Calculated properties

* ZnGeN2 (P21/c): r²SCAN (remark: without LO-TO splitting) ω_max(Γ) 787 cm^-1 [experimental value: ZnGeN2 (Pna21): highest zone-centre phonon = 785.9 cm⁻¹ (single crystal, polarized micro-Raman)]